DFT results

Task: estimate the r²SCAN result for SnSi3 (#63) (-2.25% (100) biaxial strain).
Answer: volume 22.7 Å³ per atom

Task: estimate the r²SCAN result for PrNiO3 (#167).
Answer: mean spins with what they induce (Ni) 1 μB

Task: estimate the r²SCAN result for Ba(ClO3)2·H2O (#15).
Answer: volume 13.7 Å³ per atom
As measured, it has a volume of 13.44 Å³/atom (diffraction).

Q: What does r²SCAN give for the 193Ir Mössbauer spectrum of Cr4Rh4Ir5 (I4/m)?
A: The mean isomer shift against Ir metal is 0.90 mm/s.